When HfScN2 (P4/mmm, #123) is calculated with PET-OMAD-S (machine-learned potential), the average linear CTE at 300 K is 6.555 ppm/°C, the Grüneisen parameter at 300 K is 1.584, the C_p at 300 K is 76.24 J/(mol K) and the entropy S at T = 298.15 K is 69.56 J/(mol K). We ran a learned potential, quasi-harmonic to first order, at constant pressure, on a structure that the potential relaxed and DFT didn't on filled skutterudite SrOs4Sb12 and found that its heat capacity at constant pressure at 300 K by a learned potential is 413 J/(mol K). When Ru3Ir (Pm-3m, #221) is calculated with GGA-PBEsol, the average linear CTE at 300 K is 6.937 ppm/°C, the Grüneisen parameter at 300 K is 2.513, the C_p at 300 K is 98.32 J/(mol K) and the entropy S at T = 298.15 K is 125.60 J/(mol K). When chalcopyrite LiGaSe2 is calculated with GGA-PBEsol, the lowest optical-branch frequency at the BZ center (negative for an imaginary mode) is 66.56 cm⁻¹, the orientationally averaged electronic relative permittivity ε_r,∞ is 5.986, the average linear CTE at 300 K is 9.815 ppm/°C, the Grüneisen parameter at 300 K is 0.694, the C_p at 300 K is 91.68 J/(mol K) and the entropy S at T = 298.15 K is 132.00 J/(mol K). Experimentally, LiGaSe2 (Pna21) has a heat capacity of 96.2 J/(mol K) (295 K, calorimetry). When LiAuSn (Pnma, #62) is calculated with a learned potential, quasi-harmonic to first order, at constant pressure, on a structure that the potential relaxed and DFT didn't, the heat capacity at constant pressure at 300 K by a learned potential is 72.0 J/(mol K). When LuBeF5 (Pnma) is calculated with a learned potential, harmonic, at constant volume, on a structure that the potential relaxed and DFT didn't, the harmonic phonon heat capacity at 298 K calculated with a machine-learned potential is 134.4 J/(mol K). We ran PET-OMat, quasi-harmonic to first order, at constant pressure, on a structure that the potential relaxed and DFT didn't on Sm2AlGe2 (Immm, #71) and found that its heat capacity at constant pressure at 300 K by a learned potential is 123.0 J/(mol K). We ran GGA-PBEsol on antifluorite K2S and found that its lowest optical-branch frequency at the BZ center (negative for an imaginary mode) is 126.9 cm⁻¹, its average linear CTE at 300 K is 27.04 ppm/°C, its Grüneisen parameter at 300 K is 1.346, its C_p at 300 K is 74.73 J/(mol K) and its entropy S at T = 298.15 K is 118.44 J/(mol K). Experiment gives it a heat capacity of 74.7 J/(mol K) (298 K).